Simulation summary

- C10H10ClN3O2S [Cc]: r2SCAN+rVV10 shifted to the HSE06 gap refractive index at 589 nm nearly normal to the ab plane 1.60, refractive index along the b axis at 589 nm 1.84, index of refraction at 589 nm along a principal axis tilted 4° from a 1.95
- monoclinic BaFe2Se3 (100) [Pm, No. 6], top layer Se, then Ba, Se and 2 Fe, from the bulk band edges: hybrid DFT (HSE06) surface electron affinity (EA) 3.32 eV
- rhombohedral Ag6TiF12 [R-3, No. 148]: DFT (r2SCAN) density of states at the Fermi level 0.44 per eV per atom
- vacancy-ordered double perovskite potassium hexachloropalladate(IV): DFT (r2SCAN) E_above_hull 0.0 meV per atom, cohesive energy per atom 2.91 eV atom⁻¹, density 2.84 g/cm3
- tetragonal HfTa2N [P4/nmm, No. 129]: PBEsol+DMFT at 600 K with a fixed double counting, paramagnetic E_g (DMFT, paramagnetic) 0.0 eV, m*/m_DFT from DMFT 1.06, linear specific-heat coefficient γ (DMFT, per f.u.) 6.4 mJ/(mol K²), largest equal-time local moment ⟨m_z²⟩^(1/2) from dynamical mean-field theory (DMFT) 1.68 Bohr magnetons, maximum persistent local moment μ_loc (one Cartesian component, paramagnetic DMFT) 0.11 Bohr magnetons
- InAl2N3 [Cmc21]: hybrid DFT (HSE06) calculated lowest direct bandgap 3.51 eV, calculated energy gap including spin-orbit interaction 3.51 eV
- orthorhombic VRh2Zn (010) [Pmmm, No. 47], top layer half a layer of Rh, then Zn: DFT (r2SCAN) Δz of surface Rh (positive away from the slab center) -0.21 Å
- tetragonal Pr2Ni2Cd [P4/mbm, No. 127]: DFT (r2SCAN) shear modulus μ 27.0 GPa, elastic modulus (E) 71.8 GPa, Poisson's coefficient ν 0.33, density 7.78 g/cm3, bulk modulus under hydrostatic loading 70.2 GPa, universal anisotropy index A^U 0.68
- cubic chromium nitride: DFT (r2SCAN) dω_max/dP 4.1 cm-1/GPa, Grüneisen constant of the highest-frequency vibration 2.83, lowest mode Grüneisen constant from 50 cm-1 upwards 2.83, bulk modulus 266 GPa; vs observed: bulk modulus = 257 GPa (powder, 300 K, synchrotron X-ray diffraction in a large-volume press)
- monoclinic C19H19NS [P21, No. 4]: r2SCAN+rVV10 volume per atom 9.6 Å^3/atom
- orthorhombic HfNb2C2 [Immm, No. 71]: DFT (r2SCAN) calculated VBM–CBM gap 0.00 eV
- orthorhombic La6GaAl2 [Immm, No. 71]: DFT (r2SCAN) density of states at the Fermi level 1.14 per eV per atom
- tetragonal Y2CoIr4P3 [P-4m2, No. 115]: DFT (r2SCAN) avg. Bader charge (Y) 1.81 e, avg. Bader charge (Co) 0.26 e, avg. Bader charge (Ir) -0.79 e, avg. Bader charge (P) -0.24 e
- orthorhombic La2CuN [Cmcm, No. 63]: DFT (r2SCAN) compression modulus 74 GPa
- monoclinic MnPtSbO6 [C2/c, No. 15]: r2SCAN+U phonon free energy at 50 K 73 meV per atom, phonon free energy at 100 K 72 meV per atom, phonon free energy at 200 K 64 meV per atom, phonon free energy at 298 K 50 meV per atom, phonon free energy at 600 K -27 meV per atom, phonon free energy at 1000 K -185 meV per atom
- orthorhombic K2BaHgAs2 [Pmc21, No. 26]: r2SCAN+rVV10 ε_2^inter(3 eV) 9.4, ε_2^inter(5 eV) 4.6